First-principles data

## tetragonal LiNi$_2$Ga (space group #139)
DFT (PBE) results
density ρ: 6.96 g/cm^3
formation energy with respect to competing phases: -49 meV/atom
cohesive energy: 3.77 eV per atom
N(E$_F$): 0.30 per eV per atom

## Ga-I
DFT (PBEsol) results
λ: 0.425
electron mean free path at 300 K: 13.10 nm
experiment: electron–phonon coupling constant = 0.4

## orthorhombic As$_2$O$_3$ (space group #43)
r2SCAN+rVV10 results
atomic volume: 16 Å³/atom
experiment: As2O3 (P21/c): volume = 16.25 Å³/atom (100 K, diffraction)

## monoclinic LiAgF$_4$ (space group #15)
HSE06 hybrid DFT results
magnetization M: 0.0 μB per atom

## trigonal LaAlMoO$_6$ (space group #149)
r2SCAN meta-GGA results
density ρ: 5.19 g/cm^3
cohesive energy: 6.30 eV per atom

## cubic RbAg$_3$Br$_4$ (space group #221)
PET-OMAD-S (machine-learned potential) results
remark: doubtful: the cell and its end members may not have kept one structure
enthalpy of mixing ΔH$_{mix}$ from the Fm-3m end members RbBr and AgBr: 150.7 meV/atom

## Pt5AgSi (space group P4/mmm)
phonons alone in r2SCAN, at 300 K results
mean free path of conduction electrons at 300 K with the r2SCAN meta-GGA: 8.0 nm

## cubic Ra$_2$MgPdH$_6$ (space group #225)
r2SCAN meta-GGA results
frequency of the highest optical mode at q = 0 neglecting LO–TO splitting: 866 cm⁻¹

## KYGeS4 (space group P21)
at 0 K, r2SCAN+rVV10 results
largest clamped electro-optic coefficient: 3.67 pm/V
largest product of refractive index cubed and clamped Pockels coefficient: 38.6 pm/V
n³r^S/ε in the optimum orientation (ε ∥ applied field): 3.58 pm/V

## tetragonal AgBI$_4$ (space group #82), temperature: 300, bands: hse06, carriers: holes, doping: 19
AMSET (r2SCAN's bands fitted to HSE06's, with spin-orbit coupling) results
ratio of POP to total scattering rate for holes in the pristine crystal at T = 300 K: 92 %
1/τ$_{POP}$ (holes, pure crystal, 300 K): 150.4 per ps
p-type Seebeck coefficient S (10¹⁹ cm⁻³, 300 K, AMSET): 309 μV/K

## NbSiC2 (space group P-4m2)
DFT (PBEsol) results
softest optical mode frequency at q = 0 (negative if unstable): 190.4 cm⁻¹

## cubic ZrNi$_2$Ga (space group #225), constrained to the TiNi$_2$Ga lattice
DFT (PBEsol) results
DOS near E$_F$ (about ±0.2 eV): 0.739 states/eV per atom
average v$_F$: 3.395 10⁵ m/s
Hill-averaged shear modulus G$_H$: 44.32 GPa
VRH Young's modulus: 126.2 GPa
elastic stiffness c11: 336.2 GPa
elastic stiffness c12: 245.4 GPa

## willemite-II Si3N4 (space group I-43d), -1.5% biaxial strain in the (001) plane
DFT (PBEsol) results
ε(0): 10
experiment: unstrained Si3N4 (phase not stated): static permittivity = 7 (298 K)

## tetragonal Co$_2$Pd$_2$Cu (space group #92)
r2SCAN meta-GGA results
maximum local moment m$_{max}$: 2.08 μB
J$_s$: 0.79 T
absolute DOS spin polarization at E$_F$: 70 %
lowest energy among non-FM spin configurations, referenced to FM: 115 meV per magnetic atom

## NiAs-type MgSe (space group #194)
DFT (PBE) results
atomic volume: 21 Å³/atom

## trigonal Na$_2$TeI$_6$ (space group #162)
HSE06 with spin-orbit coupling results
offset of the lowest direct bandgap above the fundamental bandgap (HSE06 hybrid functional with spin–orbit interaction): 0.00 eV
E$_g$(HSE06) − E$_g$(HSE06+SOC): 0.54 eV

## orthorhombic FeSb$_2$ (space group #58)
r2SCAN meta-GGA results
heat of formation: 0.1 eV per atom
experiment: formation enthalpy = -15.1 kJ/mol (298 K)

## rhombohedral Cs$_3$SbS$_4$ (space group #161)
r2SCAN meta-GGA results
magnetization M: 0.0 μB per atom

## tetragonal ScIr$_2$Si$_2$ (space group #129)
r2SCAN meta-GGA results
bulk modulus B$_0$: 203 GPa

## triclinic CsSn$_2$BS$_6$ (space group #1)
r2SCAN meta-GGA results
density ρ: 3.63 g/cm^3
formation energy with respect to competing phases: 23 meV/atom
cohesive energy: 3.80 eV per atom

## trigonal ordered W$_{0.375}$Mo$_{0.625}$N (space group #156), uniaxially strained by +0.8% along [0001]
DFT (PBEsol) results
DOS near E$_F$ (about ±0.4 eV): 0.380 states/eV per atom
strain energy E$_s$: 1.286 meV/atom
uniaxial stress (+ tensile, − compressive): 5.575 GPa

## triclinic Ti$_2$TaVO$_8$ (space group #1)
SevenNet-l3i5 (machine-learned potential) results
Hill-averaged shear modulus G$_H$: 72.30 GPa
VRH Young's modulus: 191.9 GPa
largest normal-mode wavenumber at the simulation cell's Brillouin-zone center: 787.2 cm⁻¹
enthalpy of mixing ΔH$_{mix}$ from the Pc end members TiVO$_4$ and TiTaO$_4$: -105.0 meV/atom

## La2CuGaSi (space group Cmcm)
r2SCAN meta-GGA results
atomic volume: 24 Å³/atom

## rhombohedral ordered In$_{0.25}$Al$_{0.75}$P (space group #160)
DFT (PBEsol) results
bulk modulus B$_0$: 81 GPa

## half-Heusler MgPdSb
r2SCAN+rVV10 results
atomic volume: 21 Å³/atom

## CdI2-type PdTe$_2$, +2.4% biaxial (0001) strain at constant perpendicular cell length
PET-MAD-S 1.6 (machine-learned potential) results
softest optical mode frequency at q = 0 (negative if unstable): 76.35 cm⁻¹

## orthorhombic ThFeC$_2$ (space group #38)
r2SCAN meta-GGA results
density ρ: 9.68 g/cm^3
formation energy with respect to competing phases: 56 meV/atom
cohesive energy: 6.70 eV per atom
N(E$_F$): 0.25 per eV per atom

## As2Se3 (space group C2/m), sheet, 2 layers
PBE+D3(BJ) results
energy of cleavage: 0.5 J/m²

## tetragonal ordered BaZr$_{0.5}$Ti$_{0.5}$O$_3$ (space group #123), m/n superlattice, m = 1, n = 1
DFT (PBEsol) results
remark: doubtful
harmonic average of the effective mass of holes over crystal directions: 1.270 mₑ

## KAsF6 (space group P-1)
r2SCAN+rVV10 results
density ρ: 2.92 g/cm^3
cohesive energy: 3.82 eV per atom

## wurtzite CdO (space group #186)
WC results
atomic volume: 16 Å³/atom
experiment: CdO (Fm-3m): volume = 12.95 Å³/atom (diffraction)

## orthorhombic NdPO$_4$ (space group #21)
DFT (PBEsol) results
density ρ: 4.60 g/cm^3
experiment: NdPO4 (monazite, P21/c): density = 5.43 g/cm³ (natural mineral, calculated from cell)